Laboratory data

By experiment, one obtains for MnAgO4 (P21/c, 24 atoms per cell, diffraction) a cell volume of 334.9 Å³. By experiment, one obtains for KBiHI3O10 (P-1, Z = 2, 293 K, diffraction) a cell volume of 481.2 Å³. By experiment, one obtains for Hg4Pt (Im-3m, Z = 2) a cell volume of 236 Å³. Measurements on VCdBiO5 (Pna21, 64 atoms per cell, diffraction) yield a cell volume of 919.4 Å³. By experiment, one obtains for RbAsO2 (Pbcm, Z = 4, crystal structure determination) a cell volume of 306.1 Å³. Measurements on C4H4BrO (P21/c, Z = 4, 298 K, diffraction) yield a cell volume of 485.6 Å³. Measurements on Sr2CrMoO6 (alloy, Fm-3m, 40 atoms per cell) yield a cell volume of 481.9 Å³. By experiment, one obtains for TiSe2 (P-3m1, Z = 1, powder X-ray diffraction) a cell volume of 65.2 Å³.